Calculated properties

Crystal & Symmetry & Case & Method & Estimated position of the lowest-energy 4f–5d absorption of trivalent cerium [eV] \\
\hline
CaSnN2 & R-3m, #166 & - & r2SCAN+U ΔSCF, scaled to measurement & 2.07 \\
lanthanum lutetium oxide & R-3 & site: La1 & PBEsol ΔSCF, scaled to measurement & 1.44 \\